Ca2AuP [R3m] was studied in hybrid DFT (HSE06), where its calculated band gap equals 0.76 eV. CsEu(BH4)3 [P21212] was studied in DFT (r2SCAN), where its other spins edge below the valence band top equals 4.43 eV and its other spins edge above the conduction band bottom equals 0.42 eV. Within r²SCAN+rVV10, triclinic Na2IrO6H6 [P-1] is found to have an energy of formation of -1.22 eV per atom. Within DFT (r2SCAN), monoclinic YAcNa2S4 [P2/m] (pressurized to 4.5 GPa) is found to have a volume of 23.0 Å³ per atom. cubic Cs2SiF6 [Fm-3m] (under biaxial strain of -2% in the (111) plane) was studied in PET-OMat-S (machine-learned potential), where its volume equals 20.2 Å³ per atom. Experimentally, unstrained Cs2SiF6 (Fm-3m) has a volume of 19.52 Å³/atom (diffraction). Within r²SCAN+rVV10 with dielectric-dependent hybrid r²SCAN band edges, I-42d MgGeAs2(110) on I-42d CdSnP2(110) (remark: not checked against measurements) is found to have a valence offset (film less substrate) of -0.04 eV and a conduction offset (film less substrate) of 0.36 eV. Within DFT (r2SCAN), monoclinic RbHTeOF4 [C2/c] is found to have an electrons per atom (filled shells, Te 5p) of 1.6, a band centre from the valence band top (filled shells, Te 5p) of -4.29 eV, an electrons per atom (filled shells, O 2p) of 5.0, a band centre from the valence band top (filled shells, O 2p) of -2.67 eV, an electrons per atom (filled shells, F 2p) of 5.6 and a band centre from the valence band top (filled shells, F 2p) of -2.90 eV. Within DFT (r2SCAN), hexagonal Ga6Ir4La [P-6m2] is found to have an absorption of a small sphere in water (400 to 700 nm) of 17 μm²/μm³ and an absorption of a small sphere in water (700 to 1350 nm) of 4.6 μm²/μm³. monoclinic NdLiO2 [P21/c] (temperature: 300) was studied in Boltzmann equation in r²SCAN+rVV10, where its mean width of the phonons, as a share of their frequency, at 300 K by the Boltzmann equation in r2SCAN equals 9.10 %. Within r²SCAN+rVV10 with HSE06 band edges, a Cu-on-Nb antisite in orthorhombic NbCu2KSe4 [Ama2] (in the growth environment that most promotes this defect) is found to have a formation energy with Fermi level at valence band top (charge -2) of 3.63 eV, a formation energy with Fermi level at valence band top (charge -3) of 5.67 eV and a formation energy with Fermi level at valence band top (charge -4) of 8.13 eV. orthorhombic MnZnMgSiO6 [Cmce] was studied in r²SCAN+U, where its energy above hull equals 100 meV/atom and its density equals 4.20 g/cm³. tetragonal Ga3In2As5 [I-4m2] was studied in DFT (r2SCAN), where its volume equals 25.0 Å³ per atom. orthorhombic YPoI [Pmmn] was studied in r²SCAN+rVV10 shifted to the HSE06 gap, where its refractive index at 589 nm (along a) equals 2.96, its refractive index at 589 nm (along b) equals 3.30 and its refractive index at 589 nm (along c) equals 2.67. Within HSE06, as a correction to r²SCAN+rVV10, orthorhombic VScO4 (010) [Cmcm] (remark: about 0.7 eV less on a face of like energy) is found to have a surface ionisation energy by HSE06 of 9.66 eV and a surface electron affinity by HSE06 at the most stable face of 5.03 eV. orthorhombic NiRuSr [Imma] was studied in DFT-LDA (remark: doubtful: it includes the strain energy of another functional's geometry), where its energy of formation equals 0.16 eV per atom. monoclinic RhBa6P2Br3 [C2/m] was studied in r²SCAN+rVV10, where its energy above hull equals 0.0 meV/atom, its cohesive energy equals 4.17 eV/atom and its density equals 4.74 g/cm³.